Computed values

| Formula | Symmetry | Functional | Remark | Result | experiment |
|---|---|---|---|---|---|
| Mg6ZnVO8 | P4/mmm, No. 123 | r2SCAN+U | - | C_V at 50 K 13 J/(mol K); C_V at 100 K 82 J/(mol K); C_V at 200 K 227 J/(mol K); C_V at 298 K 302 J/(mol K); C_V at 600 K 371 J/(mol K); C_V at 1000 K 389 J/(mol K) | - |
| Ba6O5F | C2/m, No. 12 | r2SCAN meta-GGA | - | E_above_hull 24 meV/atom; cohesive energy E_c 5.08 eV/atom; DOS(E_F) 0.19 per eV per atom; band value of the electronic specific heat coefficient 5.3 mJ/(mol K²); density ρ 6.02 g/cc | - |
| ThCr2Si2-type BaRu2As2 | I4/mmm, No. 139 | PBEsol+DMFT | - | electronic specific heat coefficient 4.635 mJ/(mol K²) | Sommerfeld coefficient 4.9 mJ/(mol K²) (below 8 K, from the heat capacity, on a polycrystal) |
| La3Y2Ga3O12 | Ia-3d, No. 230 | r2SCAN meta-GGA | - | C_V at 50 K 62 J/(mol K); C_V at 100 K 172 J/(mol K); C_V at 200 K 326 J/(mol K); C_V at 298 K 398 J/(mol K); C_V at 600 K 468 J/(mol K); C_V at 1000 K 488 J/(mol K) | - |
| BaSr7Ca5 | Imm2, No. 44 | r2SCAN meta-GGA | - | E_above_hull 49 meV/atom; cohesive energy E_c 1.89 eV/atom; DOS(E_F) 0.96 per eV per atom; band value of the electronic specific heat coefficient 29.4 mJ/(mol K²); density ρ 2.22 g/cc | - |
| Sc2PdB6 | Pbam | r2SCAN meta-GGA | - | E_above_hull 18 meV/atom; cohesive energy E_c 6.11 eV/atom; DOS(E_F) 0.30 per eV per atom; band value of the electronic specific heat coefficient 6.39 mJ/(mol K²); density ρ 4.93 g/cc | - |
| 38.1Ta2O5-41.3HfO2-11.9La2O3-8.7Nb2O5 glass (mol%) | - | r2SCAN+rVV10 | a learned potential made the glass | vibrational entropy at 300 K 2.51 k_B per atom; zero point energy E_ZP 68.6 meV/atom | - |
| La3IrS2 | Immm | r2SCAN+rVV10 | - | E_above_hull 31 meV/atom; cohesive energy E_c 6.27 eV/atom; DOS(E_F) 0.69 per eV per atom; band value of the electronic specific heat coefficient 9.78 mJ/(mol K²); density ρ 7.13 g/cc; ΔH_f (incl. SOC) -1.854 eV/atom | - |
| NiAu2F8 | P2_1/c, No. 14 | r2SCAN+U | - | lattice vibrational entropy at 50 K 35 J/(mol K); lattice vibrational entropy at 100 K 97 J/(mol K); lattice vibrational entropy at 200 K 206 J/(mol K); lattice vibrational entropy at 298 K 290 J/(mol K); lattice vibrational entropy at 600 K 462 J/(mol K); lattice vibrational entropy at 1000 K 597 J/(mol K) | - |
| SrCaCuO3 | C2/m | r2SCAN meta-GGA | - | lattice vibrational entropy at 50 K 6.0 J/(mol K); lattice vibrational entropy at 100 K 30.6 J/(mol K); lattice vibrational entropy at 200 K 88.2 J/(mol K); lattice vibrational entropy at 298 K 134.4 J/(mol K); lattice vibrational entropy at 600 K 229.8 J/(mol K); lattice vibrational entropy at 1000 K 304.2 J/(mol K) | - |
| CaGeN | P4/nmm, No. 129 | r2SCAN meta-GGA | - | E_above_hull 33 meV/atom; cohesive energy E_c 4.36 eV/atom; DOS(E_F) 0.17 per eV per atom; band value of the electronic specific heat coefficient 1.20 mJ/(mol K²); density ρ 4.42 g/cc | - |
| CaIrPtGe2 | I-4m2, No. 119 | r2SCAN meta-GGA | - | E_above_hull 65 meV/atom; cohesive energy E_c 5.26 eV/atom; DOS(E_F) 0.34 per eV per atom; band value of the electronic specific heat coefficient 4.05 mJ/(mol K²); density ρ 10.52 g/cc; ΔH_f (incl. SOC) -0.714 eV/atom | - |
| NiPtGeO5 | P-1, No. 2 | PET-OMat, harmonic, on a structure that the potential relaxed and DFT didn't | - | MLIP ratio of the top to the bottom of the first phonon gap (1 if gapless) 1.05; zero-point vibrational energy (ZPVE) from a machine-learning interatomic potential 70.9 meV/atom; vibrational entropy at 298 K from a machine-learning potential 143.2 J/(mol K) | - |
| Pt3Zn10 | Cm, No. 8 | r2SCAN meta-GGA | - | E_above_hull 8 meV/atom; cohesive energy E_c 2.85 eV/atom; DOS(E_F) 0.23 per eV per atom; band value of the electronic specific heat coefficient 7.2 mJ/(mol K²); density ρ 11.05 g/cc; ΔH_f (incl. SOC) -0.393 eV/atom | - |
| CaPdAgAu | I-4m2, No. 119 | r2SCAN meta-GGA | - | E_above_hull 74 meV/atom; cohesive energy E_c 3.61 eV/atom; DOS(E_F) 0.25 per eV per atom; band value of the electronic specific heat coefficient 2.36 mJ/(mol K²); density ρ 10.01 g/cc; ΔH_f (incl. SOC) -0.489 eV/atom | - |
| PtNiAl2 | Fm-3m, No. 225 | PBEsol+DMFT | - | electronic specific heat coefficient 3.932 mJ/(mol K²) | - |
| CaFe2O4-type BaLa2O4 | - | r2SCAN, quasi-harmonic to first order, at constant pressure, with the electrons' part, if any | - | r2SCAN isobaric heat capacity at 300 K 158.2 J/(mol K) | - |
| IrNi5 | Cmmm, No. 65 | PBEsol+DMFT | - | electronic specific heat coefficient 42.426 mJ/(mol K²) | - |
| AgNiInF6 | P-31c | r2SCAN+U | - | lattice vibrational entropy at 50 K 32.4 J/(mol K); lattice vibrational entropy at 100 K 85.5 J/(mol K); lattice vibrational entropy at 200 K 180.9 J/(mol K); lattice vibrational entropy at 298 K 253.8 J/(mol K); lattice vibrational entropy at 600 K 398.7 J/(mol K); lattice vibrational entropy at 1000 K 510.3 J/(mol K) | - |
| iridium monoboride (IrB) | Cmcm, No. 63 | r2SCAN meta-GGA | - | E_above_hull 0.0 meV/atom; cohesive energy E_c 6.92 eV/atom; DOS(E_F) 0.11 per eV per atom; band value of the electronic specific heat coefficient 0.50 mJ/(mol K²); density ρ 14.66 g/cc; ΔH_f (incl. SOC) -0.232 eV/atom | - |
| hcp ruthenium metal (Ru) | - | DFT (PBEsol) | - | S_298.15 27.47 J/(mol K) | standard entropy 28.53 J/(mol K) (hcp, 298 K) |
| PtIn | C2/m | r2SCAN meta-GGA | - | C_V at 50 K 24.8 J/(mol K); C_V at 100 K 40.0 J/(mol K); C_V at 200 K 47.0 J/(mol K); C_V at 298 K 48.6 J/(mol K); C_V at 600 K 49.6 J/(mol K); C_V at 1000 K 49.8 J/(mol K) | - |
| wurtzite beryllium sulphide (BeS) | - | PET-OMAD-S (machine-learned potential) | - | mean coefficient of linear thermal expansion at T = 300 K 5.158 ppm/K; Grüneisen parameter at 300 K 0.677; heat capacity at constant pressure (300 K) 36.26 J/(mol K); S_298.15 30.68 J/(mol K) | BeS (F-43m): heat capacity 34.1 J/(mol K) (298 K), standard entropy 34 J/(mol K) (298 K) |
| Y4CTe | C2/c, No. 15 | r2SCAN meta-GGA | - | E_above_hull 98 meV/atom; cohesive energy E_c 5.05 eV/atom; DOS(E_F) 0.65 per eV per atom; band value of the electronic specific heat coefficient 9.24 mJ/(mol K²); density ρ 5.15 g/cc; ΔH_f (incl. SOC) -0.653 eV/atom | - |